DFT (PBEsol) run on Li2Ba2ZrS5 (C2/m), +0.5% biaxial strain in the (001) plane finished: volume = 22.6 Å3/atom
r2SCAN meta-GGA run on maleevite (BaSi₂B₂O₈) finished: principal EFG component V_zz at the B site = -0.34 ×10²¹ V/m², asymmetry parameter η of the B EFG tensor = 0.62, magnitude of the B quadrupole coupling constant = 0.336 MHz, highest pure quadrupole resonance frequency of boron = 0.179 MHz
r2SCAN meta-GGA run on tetragonal YIr₂Si₂(101) slab (#129), terminated by half a plane of Y over IrSi finished: work function = 3.71 eV
r²SCAN+U run on triclinic Fe₃Cr₂Sb(PO₄)₆ (#1) finished: occupation n_3d per Fe atom = 5.6, band center ε_3d − E_VBM of occupied Fe states = -7.90 eV, occupation n_3d per Cr atom = 4.3, band center ε_3d − E_VBM of occupied Cr states = -2.02 eV, occupation n_5s per Sb atom = 0.7, band center ε_5s − E_VBM of occupied Sb states = -12.75 eV
r2SCAN meta-GGA run on monoclinic SrO₂ (strontium dioxide) (#15) finished: hole eff. mass (29° from a) = 1.7 mₑ, b-axis hole effective mass = 8.8 mₑ, effective mass of holes at 29° to the ab-plane normal = 8.9 mₑ
r²SCAN+rVV10 run on monoclinic RbTaCl₆ (#15) (remark: without LO-TO splitting) finished: maximum zone-center phonon frequency (no LO-TO splitting) = 381 cm^-1
r²SCAN+rVV10 and r²SCAN run on Ga2Te3 (I41md) finished: maximum longitudinal piezoelectric coefficient e_33* = 0.09 C m⁻², highest longitudinal piezoelectric charge constant d = 2.2 pC/N, largest shear piezoelectric modulus d = 4.9 pC/N, magnitude of the hydrostatic piezoelectric coefficient d_h = 1.9 pC/N, maximum g_33 over all directions = 26.6 mV m/N, largest squared electromechanical coupling coefficient for thickness vibration = 0.3 %
r²SCAN+U run on tetragonal Ac₂NiO₄ (#139) finished: magnetization M = 0.00 μB per atom
r2SCAN meta-GGA run on CmFePO (P4/nmm) finished: maximum local spin magnetic moment μ_spin within a sphere = 6.29 Bohr magnetons
r²SCAN+SOC run on orthorhombic V₂ZrTaW₄Si₄ (#38) finished: mean density of states in a window of roughly ±0.4 eV centred on E_F = 0.709 states/eV per atom
HISS run on triclinic Mg₂Y₂Rh₄SnSi₃ (#2), ordered P1̄ structure with 42% unlike-atom pairs finished: calculated band gap = 0.00 eV
Boltzmann equation in r²SCAN run on hexagonal ZnWN₂ (#186), temperature: 300 finished: BTE-calculated mean phonon thermal conductivity κ_ph at 300 K using the r²SCAN functional = 21.23 W/(m·K), lattice thermal conductivity along the least conductive direction at 300 K (r2SCAN) = 11.76 W/(m·K), ratio of the largest to the smallest principal lattice thermal conductivity at 300 K calculated with r2SCAN = 2.2, mean phonon Γ/ω (r2SCAN, 300 K) = 1.5 %, Wigner coherence term as a fraction of the total lattice thermal conductivity at 300 K (r2SCAN, Boltzmann transport) = 0.52 %
DFT (PBEsol) run on orthorhombic MnPt₄Cu₃ (#47) finished: lowest optical-branch frequency at the BZ center (negative for an imaginary mode) = 88.80 cm^-1
r2SCAN meta-GGA run on Sc2MnPd5 (Pbam) finished: density = 8.85 g/cm3
HSE06 hybrid DFT run on Ca2SnSe2S (Imm2), +2.25% biaxial strain in the (001) plane, other dimensions held finished: calculated lowest direct band-gap energy E_dir = 1.919 eV
r²SCAN+SOC run on InSnTe (R-3m) (remark: The undoped crystal's own electrons and holes change the coefficient by 10 μV/K or more up to 10¹⁸ per cm³ at 300 K, up to 10¹⁹ at 600 K and up to 10¹⁹ at 900 K, and the second set's often at heavier doping and lower temperature too. Those values, of which some even have their sign reversed, hang on the gap, and on giving electrons and holes the same relaxation time. r2SCAN usually makes a gap too narrow. HSE06 gives these bands a gap of 0.20 eV) finished: intrinsic Seebeck coefficient at 300 K = -45 uV/K, intrinsic Seebeck coefficient at 600 K = -48 uV/K, intrinsic Seebeck coefficient at 900 K = -72 uV/K
r2SCAN meta-GGA run on Ba3Ca2Si2N6 (C2/c), (11-1) surface, ending in half a plane of Ca over N finished: surface energy σ = 0.76 J m-2
r²SCAN+rVV10 run on P63/mmc WS2(0001) on Pnma CaSc2O4(100) finished: work per unit area to separate the interface into two free surfaces = 0.425 J m-2, smallest cross-interface atomic separation = 3.04 Å, interface dipole potential step ΔV = 0.279 eV
r²SCAN+D4 run on tetragonal barium acetylide finished: formation energy from the elements = -0.07 eV/atom [experiment: formation enthalpy -18 kcal/mol (298 K)]
r2SCAN meta-GGA run on Y2MnN3 (Immm) finished: valence-band separation E_v1 − E_v2 within the VBM spin channel = 0.03 eV
r2SCAN meta-GGA run on C40 TaSi2 (P6222) finished: unscreened free-electron (Drude) plasma energy = 3.65 eV, minimum principal-axis bare plasma energy ħω_p,min = 3.34 eV, first (lowest) plasmon energy = 21.19 eV, opaque-surface solar absorptance α_sol = 50 %, visible light transmittance of a 10 nm film = 19 %, spectral extent of optical hyperbolicity = 0.00 eV [experiment: plasma energy 2.6 eV (Drude fit to optical constants)]
r2SCAN meta-GGA run on Sc2PO (R-3m) finished: shear modulus = 77.0 GPa, E-modulus = 193 GPa, Poisson's ratio ν = 0.25, density = 3.88 g/cm3, bulk modulus under hydrostatic loading = 130 GPa, A^U = 0.30
r2SCAN meta-GGA run on tetragonal ThPd₆Hg (#123) finished: thorium 6d density of states at the Fermi energy per eV per thorium atom = 0.44, thorium 5f density of states at the Fermi energy per eV per thorium atom = 0.077, palladium 4d density of states at the Fermi energy per eV per palladium atom = 0.26, mercury 5d density of states at the Fermi energy per eV per mercury atom = 0.048
r2SCAN meta-GGA run on orthorhombic CaAu₂ (#74) finished: dω/dP of the highest-frequency phonon = 5.6 cm-1/GPa, −∂ln ν/∂ln V for the topmost phonon mode = 2.01, minimum of −∂ln ω_i/∂ln V over modes with ω_i ≥ 50 cm-1 = 1.6, B = 72 GPa